Calculated properties

1. LaTcSi [P4/nmm, #129]: DFT (r2SCAN) orbital-resolved DOS at EF for La 5d (eV⁻¹ per La atom) 0.67, orbital-resolved DOS at EF for La 4f (eV⁻¹ per La atom) 0.058, orbital-resolved DOS at EF for Tc 4d (eV⁻¹ per Tc atom) 0.53, orbital-resolved DOS at EF for Si 3p (eV⁻¹ per Si atom) 0.17
2. LaScPd2Sn2 [P-3m1, #164]: DFT (r2SCAN) optical reflectivity R at 450 nm 43 %, optical reflectivity R at 550 nm 43 %, optical reflectivity R at 633 nm 39 %, optical reflectivity R at 650 nm 39 %
3. Sc3SiTe2(131) slab [C2/m, #12]: DFT (r2SCAN) E_vac − EF 3.7 eV
4. cubic scandium sesquioxide: r2SCANh calculated Eg^dir 5.40 eV, ρ 3.87 g/cm³, signed distance to the hull of all other phases (positive above) -958 meV atom⁻¹ [measured: optical gap = 5.65 eV (polycrystal, Tauc analysis of the UV absorption edge), density = 3.89 g/cm³ (D5_3)]
5. InMoS2 [P63/mmc]: r2SCAN+rVV10 real part of the dielectric function at 633 nm 4.3, imaginary part of the dielectric function at 633 nm 7.5
6. LaEuI4 [C2/c, #15]: r2SCAN+rVV10 principal component of the electric field gradient at the lanthanum site -8.45 ×10²¹ V/m², asymmetry parameter η of the La EFG tensor 0.54, absolute value of eQV_zz/h at the lanthanum nucleus 42.1 MHz, highest La NQR frequency 8.74 MHz, principal component of the electric field gradient at the europium site -3.96 ×10²¹ V/m², asymmetry parameter η of the Eu EFG tensor 0.51
7. Sr2CaAg2(110) slab [P4/mbm, #127], terminated by half a layer of Ca over Sr: DFT (r2SCAN) surface energy per unit area 0.6 J/m2
8. Sr2CaY2Fe2Nb2As2N6S [I4/mmm, #139]: DFT (r2SCAN) shear elastic modulus 52 GPa, Young's modulus E 131 GPa